First-principles data

| Formula | Symmetry | Case | Method | Computed band gap [eV] | experiment |
|---|---|---|---|---|---|
| Ca6PN2Br3 | #12 | - | DFT-HSE06 | 3.02 | - |
| Ta2TiSiC4 | #156 | P3m1 order with 40% unlike pairs | DFT-PBEsol | 0.00 | - |
| Hf3TiFe8 | R3m | - | DFT-HSE06 | 0.00 | - |
| Rb2CaCl2I2 | #139 | -1% biaxial strain in the (001) plane | DD-RSH-CAM | 6.86 | - |
| Ra3Fe2O8 | #166 | - | DFT-HSE06 | 1.65 | - |
| La3Ag3Sb4 | I-43d | - | evGW0 | 0.91 | - |
| HfRh4Zn2Si | #123 | - | optB88-vdW | 0.00 | - |
| RhPt2B | Pmmn | - | DFT-HSE06 | 0.00 | - |
| Mg3Au | Pmmn | - | DFT-r2SCAN | 0.00 | - |
| TiVW | P3m1 | - | DFT-r2SCAN | 0.00 | - |
| ordered SnS1.5Se0.5 | #46 | -2% biaxial strain in the (001) plane | DFT-HSE06 | 1.43 | - |
| MgWS4 | #15 | - | DFT-r2SCAN | 0.82 | - |
| Y2Ni2Al | Cmmm | - | DFT-r2SCAN | 0.00 | - |
| C18H18N8NiO2 | P-1 | - | DFT-HSE06 | 4.36 | - |
| ordered In0.4Sc0.6N | #160 | on the lattice of Ga2Sc3N5 | DFT-HSE06 | 2.91 | - |
| GaAl2P3 | #119 | +2.4% uniaxial strain along [001] | DFT (LDA) | 1.37 | - |
| AgSc16W15N48 | P1 | - | DFT-HSE06 | 1.16 | - |
| Hf4NbC4 | #87 | -2% biaxial strain in the (001) plane | PBEsol+DMFT | 0.00 | - |
| PbGeSO6 | P312 | - | DD-RSH-CAM | 5.49 | - |
| BaAl4Se7 | #7 | - | DFT-HSE06 | 3.48 | - |
| PdSn2 | Fm-3m | -1.5% uniaxial strain along [001] | DFT-PBEsol | 0.00 | unstrained PdSn2 (I41/acd): band gap 0 eV (a metal, no gap) |
| C10H4Cl2N2S | #2 | at 6 GPa | GW (G0W0 from r2SCAN) | 2.48 | - |
| AsTe2 | C2/m | - | DFT-HSE06 | 0.00 | - |
| Y2OS2 | P21/c | - | DFT-r2SCAN | 2.95 | - |